Computed values

[r²SCAN+rVV10] C15H11NO (P-1): bulk over shear modulus = 2.45, longitudinal sound speed = 3.75 km/s, transverse sound speed = 1.93 km/s, mean sound speed = 2.16 km/s, Debye temperature = 308 K, minimum lattice thermal conductivity = 0.97 W/(m K)
[r²SCAN+U and HSE06] NiV2O6 (C2/m): static permittivity = 12.8
[r²SCAN] L12 VPt3: largest atomic moment = 1.69 μB, magnetisation = 0.27 T, size of the spin polarisation at Fermi level = 62 %, lead of parallel spins over the best other order = 41 meV per magnetic atom [experiment: saturation moment per atom 0.0253 μB (Cu3Au type, atomically ordered); VPt3 (phase not stated): ordered moment 1 μB (for V, 1.7 K, atomically ordered)]
[r²SCAN] Y6SbP3S2 (C2/m): elastic constant (C44) = 84.3 GPa, elastic constant (C55) = 50.8 GPa, elastic constant (C66) = 45.7 GPa, elastic constant (C15) = 19.3 GPa, elastic constant (C25) = -8.9 GPa, elastic constant (C35) = -7.2 GPa
[r²SCAN] PdAg4Au5 (P-1): field gradient Vzz (Pd) = 2.07 ×10²¹ V/m², field gradient's asymmetry (Pd) = 0.29, quadrupole coupling size (Pd) = 33.0 MHz, highest NQR line (Pd) = 9.75 MHz
[r²SCAN] Co6Ir (R-3m): density = 11.15 g/cm³, cohesive energy = 5.01 eV/atom, states at Fermi level = 0.81 per eV per atom
[r²SCAN] CaBiO3 (R3): elastic constant (C11) = 202 GPa, elastic constant (C12) = 102 GPa, elastic constant (C13) = 83.0 GPa, elastic constant (C33) = 133 GPa, elastic constant (C44) = 53.4 GPa, elastic constant (C14) = 0.5 GPa
[HSE] Mg2Cd5Se7 (R3m): calculated band gap = 1.88 eV
[r²SCAN+U] NaPuMo2O8 (I-4): mean Bader charge (Na) = 0.90 e, mean Bader charge (Pu) = 2.29 e, mean Bader charge (Mo) = 2.79 e, mean Bader charge (O) = -1.10 e
[r²SCAN+rVV10] Cs2PBr5 (I4mm): bulk over shear modulus = 1.79, longitudinal sound speed = 2.41 km/s, transverse sound speed = 1.36 km/s, mean sound speed = 1.51 km/s, Debye temperature = 135 K, minimum lattice thermal conductivity = 0.26 W/(m K)
[r²SCAN+rVV10] Ba3SnP3 (Pnma): states at the Fermi level = 0.070 per eV per atom
[r²SCAN+U] Ba2La2CoTe2O12 (R-3): Curie Weiss temperature = -33 K
[r²SCAN+U shifted to the HSE06 gap] SrLaMnFeO6 (Pmma): calculated onset above band gap = 0.52 eV, onset of direct absorption at 10 per μm = 2.80 eV, direct absorption at 589 nm = 0.00 per μm, efficiency of an ideal solar cell 0.5 μm thick by direct absorption = 10.7 %
[r²SCAN] BaC8 (P6/mmm): elastic constant (C11) = 658 GPa, elastic constant (C12) = 88.0 GPa, elastic constant (C13) = 17.2 GPa, elastic constant (C33) = 118 GPa, elastic constant (C44) = 11.7 GPa
[r²SCAN] rhombohedral CaUO4: energy above hull = 0.0 meV/atom, cohesive energy = 6.63 eV/atom, density = 7.44 g/cm³, formation energy with spin-orbit coupling = -3.513 eV/atom [experiment: density 7.45 g/cm³, formation enthalpy -2002 kJ/mol]
[HSE] HfTi3Si4O16 (P-4m2): calculated band gap = 4.29 eV
[r²SCAN] MnPdAuZn (I-4m2): field gradient Vzz (Zn) = -1.28 ×10²¹ V/m², field gradient's asymmetry (Zn) = 0.00, quadrupole coupling size (Zn) = 3.79 MHz, highest NQR line (Zn) = 1.14 MHz
[r²SCAN+D4] Th2PN2H (Cmcm): volume = 17.0 Å³ per atom
[r²SCAN] Sr3Ag2Sn (Cmmm): nearest neighbours (Sr–Ag) = 3.39 Å, nearest neighbours (Sr–Sn) = 3.42 Å
[r²SCAN] NbVMn (Amm2): mean Bader charge (Nb) = 0.56 e, mean Bader charge (V) = 0.12 e, mean Bader charge (Mn) = -0.68 e
[HSE06+SOC] PtSi3As2 (P1), conduction electrons: highest power factor over relaxation time (300 K) = 13 ×10¹⁰ W/(m K² s), highest power factor over relaxation time (600 K) = 37 ×10¹⁰ W/(m K² s), highest power factor over relaxation time (900 K) = 58 ×10¹⁰ W/(m K² s)
[r²SCAN+rVV10] C13H9CdNO4 (C2/c): energy above hull = 181 meV/atom, cohesive energy = 5.27 eV/atom, density = 1.95 g/cm³
[r²SCAN] Nb4ZnC3 (P63/mmc): mean interband ε2 from 800 to 2500 nm = 37
[PBEsol+SOC] HP-LaPdSn: highest phonon energy = 22 meV
[GGA-PBEsol] LiO4Cl (I-42m): energy of formation = -0.67 eV per atom [experiment: LiO4Cl (Pnma): formation enthalpy -381 kJ/mol (298.15 K, evaluated thermochemical table)]
[r²SCAN] SrY2S4 (Pnma): highest polar longitudinal frequency = 364 cm-1
[HSE06+SOC] Ca2ZnSbN (P4/mmm): undoped conductivity over relaxation time (a, 300 K) = 30 ×10¹⁸ per Ω m s, undoped conductivity over relaxation time (a, 600 K) = 30 ×10¹⁸ per Ω m s, undoped conductivity over relaxation time (a, 900 K) = 31 ×10¹⁸ per Ω m s, undoped conductivity over relaxation time (c, 300 K) = 88 ×10¹⁸ per Ω m s, undoped conductivity over relaxation time (c, 600 K) = 91 ×10¹⁸ per Ω m s, undoped conductivity over relaxation time (c, 900 K) = 97 ×10¹⁸ per Ω m s
[AFQMC on cohesion (with the RPA's size correction)] antifluorite K2O (Fm-3m): cohesive energy by AFQMC = 2.66 eV per atom, share of the cohesive energy that comes from correlation = 57 % [experiment: cohesive energy 2.7338 eV per atom (0 K)]
[r²SCAN] BiSnSbO6 (P312): shear modulus = 65.8 GPa, Young's modulus = 172 GPa, Poisson ratio = 0.30, density = 7.34 g/cm³, hydrostatic bulk modulus = 138 GPa, universal anisotropy index = 0.61
[r²SCAN+U] MnFeF6 (C2/c): energy of formation = -2.69 eV per atom
[r²SCAN+rVV10 with HSE06 band edges] P-4m2 Si3Ge(112) [diamond structure (110)] on F-43m InAs(110): valence offset (film less substrate) = 0.77 eV, conduction offset (film less substrate) = 1.31 eV
[r²SCAN+rVV10] C16H16N2O2S2 (C2/c): mean electron mass = 5.70 electron masses